Simulation summary

Within GGA-PBE, Al11GaFe (space group Cm) is found to have a magnetic moment of 0.00 μB/atom.

As measured, BN (hexagonal layered (h-BN), P63/mmc) has a highest zone-centre phonon of 1365 cm⁻¹ (powder, Raman spectroscopy). w-boron nitride was studied in PET-OMAD-S (machine-learned potential) (remark: without LO-TO splitting), where its highest zone-center phonon equals 1132 cm-1.

LaCrS3 (space group Pnma) was studied in GGA-PBE, where its calculated band gap equals 0.52 eV.

Within GGA-PBEsol, ScAlN2 (space group R3m) (+1% uniaxial strain along [1-100]) is found to have a lattice constant a of 3.270 Å, a lattice constant c of 16.15 Å, a density of 3.352 g/cm³, a mean distance to the nearest neighbour of 1.949 Å, a shortest distance from Al to its first shell of neighbours of 1.896 Å and a longest distance from Al to its first shell of neighbours of 1.979 Å.